DFT results

[DFT-HSE06] LaZrOSe₂ (No. 12): calculated band-gap energy = 0.39 eV
[N12-SX] NaCl-type indium monotelluride: calculated band-gap energy = 0.00 eV; vs experimental value: InTe (I4/mcm): band gap 0.22 eV (polycrystal, optical absorption)
[DFT-HSE06] Na₃Mn(BO₃)(PO₄) (No. 11): calculated band-gap energy = 3.64 eV
[DFT-PBEsol] lithium oxide (No. 136): calculated band-gap energy = 3.49 eV; vs experimental value: Li2O (Fm-3m): band gap 8.0 eV (single crystal)
[r2SCAN+rVV10] NiMn₂Te₆ (No. 162): calculated band-gap energy = 0.00 eV
[DFT-r2SCAN] Sr3Pd2Cu3 (Cmcm): calculated band-gap energy = 0.00 eV
[DFT-HSE06] Rb₂NaFeO₃ (No. 67): calculated band-gap energy = 4.10 eV
[DFT (LDA)] Ti₂NbAl₅ (No. 139): calculated band-gap energy = 0.00 eV
[DFT-r2SCAN] V₂Co₃Ni (No. 65): calculated band-gap energy = 0.00 eV
[DFT-HSE06] Hg5Zn2Te7 (I-4m2): calculated band-gap energy = 0.44 eV
[DFT-HSE06] CsGaH4 (Pnma): calculated band-gap energy = 5.95 eV
[DFT-HSE06] ilmenite-type magnesium metasilicate: calculated band-gap energy = 8.14 eV; vs experimental value: MgSiO3 (enstatite, Pbca): band gap 8.8 eV (300 K, normal-incidence specular reflectance)
[DFT-HSE06] K2TiSi3O9 (R3): calculated band-gap energy = 5.34 eV
[optPBE-vdW] Pd3Ni7 (C2/m): calculated band-gap energy = 0.00 eV
[DFT-HSE06] Na₃Bi₂NpSe₆ (No. 12): calculated band-gap energy = 2.20 eV
[sX-LDA] Al₃B₄N₇ (No. 160), at a pressure of 10 GPa: calculated band-gap energy = 4.06 eV